PBE0 run on zirconium trisulphide (P21/m) finished: mean atomic volume = 22.6 Å³/atom
r²SCAN+U run on HgNiPuO6 (C2/c) finished: mean atomic volume = 13.8 Å³/atom
r²SCAN+U run on Cu2CoO4 (Fd-3m) finished: mean atomic volume = 10.1 Å³/atom
DFT (PBEsol) run on Ta2W3Ge (Cmmm) finished: mean atomic volume = 16.0 Å³/atom
PET-MAD-S 1.6 (machine-learned potential) run on rhombohedral germanium monotelluride, at 2 GPa finished: mean atomic volume = 26.3 Å³/atom; vs experimental value: GeTe (Fm-3m) at ambient pressure: volume = 26.81 Å³/atom (diffraction)
PET-MAD-S 1.6 (machine-learned potential) run on Nb5Ni2 (I4/mmm), at 4 GPa finished: mean atomic volume = 15.6 Å³/atom
vdW-DF3-opt1 run on K2AlH5 (P4/mmm) finished: mean atomic volume = 14.7 Å³/atom
SevenNet-l3i5 (machine-learned potential) run on Sr2La2O2Te3 (C2/m) finished: mean atomic volume = 30.1 Å³/atom
DFT (PBEsol) run on molybdenum triselenide (P6322) finished: mean atomic volume = 22.4 Å³/atom
BEEF-vdW run on lanthanum copper oxyselenide (P4/nmm) finished: mean atomic volume = 18.8 Å³/atom; vs experimental value: volume = 18.19 Å³/atom (diffraction)
DFT (PBEsol) run on TiAlO3 (Pnma) finished: mean atomic volume = 9.0 Å³/atom
r2SCAN meta-GGA run on K2TiMoO6 (I4mm) finished: mean atomic volume = 12.5 Å³/atom
r2SCAN meta-GGA run on Ba2ScPuO6 (P-1) finished: mean atomic volume = 15.2 Å³/atom
r2SCAN meta-GGA run on In3GaBSb5 (R3m), -1% uniaxial strain along [0001] finished: mean atomic volume = 30.4 Å³/atom
PET-MAD-S 1.6 (machine-learned potential) run on Cd2SSe (P-4m2) finished: mean atomic volume = 27.0 Å³/atom
PET-OMat-S (machine-learned potential) run on VB4 (Immm) finished: mean atomic volume = 7.9 Å³/atom
r²SCAN+U run on karrooite (magnesium dititanate) (Cmcm) finished: mean atomic volume = 11.4 Å³/atom; vs experimental value: volume = 11.37 Å³/atom (diffraction)
DFT (PBEsol) run on KVS2 (R3m) finished: mean atomic volume = 19.9 Å³/atom
DFT (PBEsol) run on CGe2Si5 (P3m1) finished: mean atomic volume = 18.3 Å³/atom
GFN1-xTB (tight binding) run on GaO (Immm), +3% biaxial strain in the (001) plane (remark: doubtful: it relaxed to a cell whose proportions differ from the given one's by over 8%) finished: mean atomic volume = 15.2 Å³/atom
r²SCAN+rVV10 run on AgBr4Cl (P-1) finished: mean atomic volume = 29.2 Å³/atom
r2SCAN meta-GGA run on ScTi2Co2 (I4/mmm) finished: mean atomic volume = 15.8 Å³/atom
r2SCAN meta-GGA run on HfFeZn2 (P3m1) finished: mean atomic volume = 15.2 Å³/atom
rVV10 run on β-GaSe (P63/mmc), +2% biaxial strain in the (10-10) plane finished: mean atomic volume = 26.6 Å³/atom; vs experimental value: unstrained GaSe (P63/mmc): volume = 24.24 Å³/atom (diffraction)
r2SCAN meta-GGA run on Sc2RhPt3Si4 (P-4m2) finished: mean atomic volume = 16.0 Å³/atom
r2SCAN meta-GGA run on caesium magnesium phosphate (Pnma) finished: mean atomic volume = 17.1 Å³/atom; vs experimental value: volume = 17.02 Å³/atom (293 K, diffraction)
TPSS run on Ba2TiSnSe6 (Fm-3m) finished: mean atomic volume = 28.2 Å³/atom
r²SCAN+rVV10 run on GdSeI (Pmmn) finished: mean atomic volume = 35.9 Å³/atom
r²SCAN+rVV10 run on SrAu2SiS4 (I222) finished: mean atomic volume = 23.0 Å³/atom
r2SCAN meta-GGA run on Sr2CN2H2 (P-3m1) finished: mean atomic volume = 17.0 Å³/atom
r2SCAN meta-GGA run on Fe3Pt5 (C2/c) finished: mean atomic volume = 14.4 Å³/atom
r²SCAN+SOC run on Zr3W2 (I4/mmm) finished: mean atomic volume = 19.8 Å³/atom